Computed values

crystal  symmetry  system  expt.  method  mean electron effective mass [m_e]
RaSr$_{2}$In$_{6}$O$_{12}$  #174  -  -  r2SCAN  0.26
K3PmSm2Se6  C2/m  -  -  r2SCAN+rVV10  0.52
NaAcPdO3  Immm  -  -  r2SCAN  0.52
Rb$_{2}$AuNbS$_{4}$  #70  -  -  r2SCAN+rVV10  1.70
MgP$_{4}$O$_{11}$  #64  -  -  r2SCAN  0.57
dry ice (CO$_{2}$)  -  P = 6 GPa  -  LAK  0.73
C6H2B2Cl2Te4  P-1  at 2 GPa  -  rVV10  0.70
Al$_{4}$AsSb$_{3}$  #25  -  -  LDA  0.12
CsBiSSe  #160  -  -  r2SCAN+rVV10  0.22
KAlF$_{4}$  #11  -  -  r2SCAN  0.58
RbCaH$_{2}$F  #123  -  -  r2SCAN  0.52
MgMn2Se3  Immm  -  -  r2SCAN  1.00
LiAg$_{4}$F$_{5}$  #79  -  -  r2SCAN  0.66
K$_{2}$LiPu$_{3}$O$_{12}$  #166  -  -  r2SCAN  2.60
Cs$_{2}$Li$_{2}$SiSe$_{4}$  #2  -  -  r2SCAN+rVV10  0.49
Pb2(BO3)F  P63/m  -  -  r2SCAN  0.69
Cs$_{5}$CuO$_{2}$Te  #123  -  -  PBEsol  0.48
CuAu-ordered CuInS2  P-4m2  -  CuInS2 (I-42d): electron mass 0.16 m_e  r2SCAN  0.10
PoGa2Te4  I4/m  -  -  r2SCAN  0.21
KAgO$_{2}$  #47  -3% biaxial strain parallel to (001)  -  PBEsol  0.68
C$_{20}$H$_{28}$S$_{4}$  #2  -  -  SCC-DFTB+LJ (tight binding)  2.53
CCl$_{3}$F$_{3}$Si  #12  -  -  rVV10  1.98
Ga2AlCrS6  C2/c  -  -  r2SCAN  4.50
Tl$_{2}$HfBr$_{4}$Cl$_{2}$  #12  -  -  r2SCAN+rVV10  1.50